Computed values

CsTl2I5 in R3, no. 146; r2SCAN+rVV10; average volume per atom 48.0 Å^3/atom
BiAlSeCl4 in I-4; r2SCAN+rVV10; average volume per atom 28.3 Å^3/atom [observed: volume 28.73 Å³/atom (diffraction)]
Co6H in P-3m1; r²SCAN; average volume per atom 9.7 Å^3/atom
InBNSb in R3m, no. 160; MACE-MPA-0 (machine-learned potential); average volume per atom 18.1 Å^3/atom
KN3 in R-3m; GGA-PBEsol; average volume per atom 20.2 Å^3/atom [observed: KN3 (I4/mcm): volume 16.62 Å³/atom (diffraction)]
Ruddlesden–Popper Cs2SnI2Cl2 in I4/mmm; HSEsol; average volume per atom 41.4 Å^3/atom
YOF in P-3m1; HSE06+D3; average volume per atom 13.2 Å^3/atom [observed: YOF (R-3m): volume 13.10 Å³/atom (diffraction)]
BaAg2Ge2 in I4/mmm, no. 139; r2SCAN+rVV10; average volume per atom 22.6 Å^3/atom [observed: volume 22.42 Å³/atom (diffraction)]
Na4Al3Si3O12Cl in P6_3, no. 173; r²SCAN; average volume per atom 16.6 Å^3/atom [observed: Na4Al3Si3O12Cl (P-43n): volume 15.26 Å³/atom (301 K, diffraction)]
ordered In0.5Al0.5N in R3m, no. 160, -0.5% equibiaxial strain in (0001); PET-MAD-S 1.6 (machine-learned potential); average volume per atom 12.8 Å^3/atom
lithium oxide (Li2O) in Fm-3m, no. 225; PET-OMAD-S+D3(BJ) (machine-learned potential); average volume per atom 7.6 Å^3/atom [observed: volume 8.19 Å³/atom (diffraction)]
hexagonal Na3Bi in P63/mmc; r2SCAN+rVV10; average volume per atom 30.3 Å^3/atom
AgP2 in P21/c; HSE06; average volume per atom 19.0 Å^3/atom [observed: volume 18.76 Å³/atom (diffraction)]
Heusler MgNi2In in Fm-3m; GGA-PBEsol; average volume per atom 14.2 Å^3/atom
NbVF6 in I4/mmm, no. 139; r2SCAN+U; average volume per atom 16.5 Å^3/atom
B20 osmium monosilicide; GGA-PBEsol; average volume per atom 13.4 Å^3/atom [observed: volume 13.22 Å³/atom (diffraction)]
LiGe2O3(OH)3 in Cm, no. 8; r²SCAN; average volume per atom 8.3 Å^3/atom
platinum monogermanide (PtGe) in P6_3/mmc, no. 194; r²SCAN; average volume per atom 17.1 Å^3/atom [observed: PtGe (Pnma): volume 16.08 Å³/atom (diffraction)]
RbOCN in Cm; r2SCAN+rVV10; average volume per atom 17.9 Å^3/atom
BaYbHf2O6 in Pmc2_1, no. 26; GGA-PBE; average volume per atom 14.0 Å^3/atom
TaZrC2 in P4/mmm; r²SCAN; average volume per atom 12.0 Å^3/atom
BaTi2N2Se2 in Immm, no. 71; HSE06; average volume per atom 18.3 Å^3/atom
cobalt trifluoride (CoF3) in C2/c, no. 15; HSE06; average volume per atom 13.0 Å^3/atom [observed: CoF3 (R-3c): volume 12.09 Å³/atom (diffraction)]
LaCuSiH in P3m1, no. 156; r2SCAN+rVV10; average volume per atom 16.3 Å^3/atom